Simulation summary

| Crystal | Symmetry | Method | Remark | Result | experimental value |
|---|---|---|---|---|---|
| CuPdVP2 | P-4m2, no. 115 | r2SCAN+rVV10 | the magnetic order is undecided | largest local moment 1.02 μB; μ0M 0.00 T; Fermi-level spin polarization magnitude 0.00 %; E(lowest non-FM order) − E(FM) -4 meV per magnetic atom | - |
| ZnZr2As | P4/nmm, no. 129 | r²SCAN | the magnetic order is undecided | largest local moment 0.08 μB; μ0M 0.03 T; Fermi-level spin polarization magnitude 6 %; E(lowest non-FM order) − E(FM) 1 meV per magnetic atom | - |
| Mo2Ti6N9 | Immm, no. 71 | r²SCAN | the magnetic order is undecided | largest local moment 0.35 μB; μ0M 0.08 T; Fermi-level spin polarization magnitude 42 %; E(lowest non-FM order) − E(FM) 2 meV per magnetic atom | - |
| Ti2MnSr3O9 | P-3m1, no. 164 | r²SCAN | - | largest local moment 2.44 μB; μ0M 0.00 T; E(lowest non-FM order) − E(FM) -16 meV per magnetic atom | - |
| PuCmFe4 | P-3m1, no. 164 | r²SCAN | - | largest local moment 7.22 μB; μ0M 0.45 T; Fermi-level spin polarization magnitude 70 %; E(lowest non-FM order) − E(FM) -209 meV per magnetic atom | - |
| Cr4Al | I4/m | r²SCAN | - | largest local moment 2.47 μB; μ0M 0.00 T; E(lowest non-FM order) − E(FM) -303 meV per magnetic atom | - |
| BeAg24Ca7F48 | Cm, no. 8 | r²SCAN | the magnetic order is undecided | largest local moment 0.45 μB; μ0M 0.04 T; E(lowest non-FM order) − E(FM) -2 meV per magnetic atom | - |
| Pd4Mn | I4/m, no. 87 | r²SCAN | - | largest local moment 4.21 μB; μ0M 0.00 T; Fermi-level spin polarization magnitude 0.00 %; E(lowest non-FM order) − E(FM) -38 meV per magnetic atom | - |
| Co3Fe | Pm-3m, no. 221 | r²SCAN | - | largest local moment 2.92 μB; μ0M 2.15 T; Fermi-level spin polarization magnitude 54 %; E(lowest non-FM order) − E(FM) 191 meV per magnetic atom | - |
| FeZr7O16 | P1 | r²SCAN | - | largest local moment 3.06 μB; μ0M 0.00 T; E(lowest non-FM order) − E(FM) -1 meV per magnetic atom | - |
| W5O12F2 | Cmmm | r²SCAN | the magnetic order is undecided | largest local moment 0.49 μB; μ0M 0.09 T; Fermi-level spin polarization magnitude 20 %; E(lowest non-FM order) − E(FM) 1.1 meV per magnetic atom | - |
| Sc2PaC2 | P-3m1, no. 164 | r²SCAN | - | largest local moment 0.05 μB; μ0M 0.06 T; Fermi-level spin polarization magnitude 17 % | - |
| MoY | P2_1/c, no. 14 | r²SCAN | the magnetic order is undecided | largest local moment 0.32 μB; μ0M 0.04 T; Fermi-level spin polarization magnitude 2 %; E(lowest non-FM order) − E(FM) -2 meV per magnetic atom | - |
| GaRh4NiFe6 | I-4m2, no. 119 | r²SCAN | - | largest local moment 3.41 μB; μ0M 1.70 T; Fermi-level spin polarization magnitude 49 %; E(lowest non-FM order) − E(FM) 51 meV per magnetic atom | - |
| Pt2Mn9B8 | Pbam, no. 55 | r²SCAN | the magnetic order is undecided | largest local moment 3.31 μB; μ0M 0.00 T; Fermi-level spin polarization magnitude 0.00 %; E(lowest non-FM order) − E(FM) -115 meV per magnetic atom | - |
| Co2Gd3Ge4 | C2/m, no. 12 | r²SCAN | - | largest local moment 7.15 μB; μ0M 0.00 T; Fermi-level spin polarization magnitude 0.00 %; E(lowest non-FM order) − E(FM) -26 meV per magnetic atom | - |
| Cu2Y2O5 | Pnma, no. 62 | r2SCAN+U | - | largest local moment 0.62 μB; μ0M 0.00 T; E(lowest non-FM order) − E(FM) -42 meV per magnetic atom | - |
| VCu2O3 | C2/m, no. 12 | r2SCAN+U | the magnetic order is undecided | largest local moment 1.51 μB; μ0M 0.00 T; Fermi-level spin polarization magnitude 100 %; E(lowest non-FM order) − E(FM) -30 meV per magnetic atom | - |
| CuNi4O5 | P-1 | r2SCAN+U+rVV10 | - | largest local moment 1.65 μB; μ0M 0.00 T | - |
| VCrAs2 | Pmc21 | r²SCAN | - | largest local moment 2.81 μB; μ0M 0.00 T; Fermi-level spin polarization magnitude 0.00 %; E(lowest non-FM order) − E(FM) -74 meV per magnetic atom | - |
| In2CuGeO6 | Pnma, no. 62 | r²SCAN | - | largest local moment 0.66 μB; μ0M 0.00 T; E(lowest non-FM order) − E(FM) -9 meV per magnetic atom | - |
| PdFeP | P4/nmm, no. 129 | r²SCAN | - | largest local moment 2.10 μB; μ0M 0.00 T; Fermi-level spin polarization magnitude 0.00 %; E(lowest non-FM order) − E(FM) -222 meV per magnetic atom | - |
| Li2VO2 | P-3m1 | r2SCAN+U | - | largest local moment 2.23 μB; μ0M 0.00 T; E(lowest non-FM order) − E(FM) -164 meV per magnetic atom | - |
| La17Sc6CrO36 | P1 | r²SCAN | the magnetic order is undecided | largest local moment 2.36 μB; μ0M 0.04 T; E(lowest non-FM order) − E(FM) 0.0 meV per magnetic atom | - |
| PtMnBiO5 | Pbam, no. 55 | r²SCAN | - | largest local moment 3.20 μB; μ0M 0.00 T; E(lowest non-FM order) − E(FM) -31 meV per magnetic atom | - |
| Ru4Co3KO12 | Im-3, no. 204 | r2SCAN+U | - | largest local moment 2.30 μB; μ0M 0.00 T; Fermi-level spin polarization magnitude 100 %; E(lowest non-FM order) − E(FM) -174 meV per magnetic atom | - |
| V5O8 | Cc | r2SCAN+U | - | largest local moment 1.54 μB; μ0M 0.76 T; E(lowest non-FM order) − E(FM) 3 meV per magnetic atom | - |
| CuCo2(PO4)2 | P-1 | r2SCAN+U | the magnetic order is undecided | largest local moment 2.59 μB; μ0M 0.00 T; E(lowest non-FM order) − E(FM) -10 meV per magnetic atom | - |
| Li4Fe3AlO8 | R-3m | HSE06 | - | largest local moment 4.02 μB; μ0M 1.24 T | - |
| BaCoS2 | P21/m | r²SCAN | - | largest local moment 2.22 μB; μ0M 0.00 T; E(lowest non-FM order) − E(FM) -132 meV per magnetic atom | BaCoS2 (P4/nmm): ordered moment 3 μB (for Co, roughly, by neutron diffraction, on a powder) |
| tantalum trifluoride | Immm, no. 71 | r2SCAN+rVV10 | - | largest local moment 0.31 μB; μ0M 0.00 T; E(lowest non-FM order) − E(FM) -19 meV per magnetic atom | - |
| Nb2Co2SrO8 | I4_1/acd, no. 142 | r2SCAN+U | - | largest local moment 2.59 μB; μ0M 0.00 T; E(lowest non-FM order) − E(FM) -8 meV per magnetic atom | - |